First-principles data

Ca2MnPd5Cu2 [P4/mbm] by r²SCAN => E_f -0.47 eV per atom
Hg2Ir3Sc4 [R-3m] by r²SCAN => E_f -0.73 eV per atom
perovskite KO3Ta by HSE => E_f -2.74 eV per atom [measured: formation enthalpy = -1408 kJ/mol (perovskite, powder, calorimetry)]
GeK2O4Sr [I-4] by r²SCAN => E_f -2.17 eV per atom
InMn2Ni3 [P-3m1] by r²SCAN => E_f -0.23 eV per atom
Co3CuMoTa [R3m] by r²SCAN => E_f 0.00 eV per atom
AgBaIn2Ir [P4/mmm] by r²SCAN => E_f -0.30 eV per atom
fcc Ag by r²SCAN => E_f 0.00 eV per atom
Ni2Mo3O8 [P63mc] by optB88-vdW => E_f -1.77 eV per atom
SnCd3SSe3 [R3m] by HSE (remark: doubtful: it includes the strain energy of another functional's geometry) => E_f -0.55 eV per atom
InNbNi [I4mm] by r²SCAN => E_f -0.12 eV per atom
Ba3Ir2O9Sm [P6_3/mmc] by r²SCAN => E_f -2.33 eV per atom
B12O54RhS11 [P1] by r2SCAN+rVV10 => E_f -1.71 eV per atom
tetragonal O3PbTi [P4mm] by r2SCAN, corrected for spin-orbit coupling => E_f -2.48 eV per atom [measured: formation enthalpy = -1198.7 kJ/mol, or -2.4847 eV/atom (macedonite, 298.15 K)]
Ca2LaP2 [R-3m] by r2SCAN+rVV10 => E_f -1.32 eV per atom
Cr2CsGaO8 [C2/m] by r²SCAN => E_f -1.98 eV per atom
CrNiV2 [P4/mmm] by r²SCAN => E_f -0.06 eV per atom
Sr2Pd [Pnma] by HSE (remark: doubtful: it includes the strain energy of another functional's geometry) => E_f -0.47 eV per atom
Au4CaMgZn2 [R-3m] by r²SCAN => E_f -0.48 eV per atom
Zn2ZrO4 [C2/m] by MACE-MPA-0 (machine-learned potential) => E_f -2.34 eV per atom
AlAsO4 [Cmmm] by GGA-PBEsol => E_f -2.10 eV per atom [measured: AlAsO4 (P3121): formation enthalpy = -1431.1 kJ/mol (298.15 K)]
Br6KPbTl [P312] by HSE => E_f -1.06 eV per atom
As4Ga2HgIn2S [R3m] by r2SCAN+rVV10 => E_f -0.35 eV per atom
Ag3InAl2Te6 [I-4] by HSE06+D3 => E_f -0.36 eV per atom
La2Ag3In5 [Cmc21] by r²SCAN => E_f -0.44 eV per atom
TaNbMo3 [C2/m] by r²SCAN => E_f -0.10 eV per atom
CaI4K2 [I4/mmm] by TPSS => E_f -1.64 eV per atom
InScSe2 [R-3m] by r²SCAN => E_f -1.36 eV per atom
Ga2Pd3Y [P6_3/mmc] by r²SCAN => E_f -0.85 eV per atom
O25P2W7 [P2_1/c] by r2SCAN+U => E_f -2.26 eV per atom
Bi2SeS2 [Pnma] by HSE06+D3 => E_f -0.42 eV per atom
BiLaOS2 [P4/nmm] by r2SCAN+rVV10 => E_f -1.98 eV per atom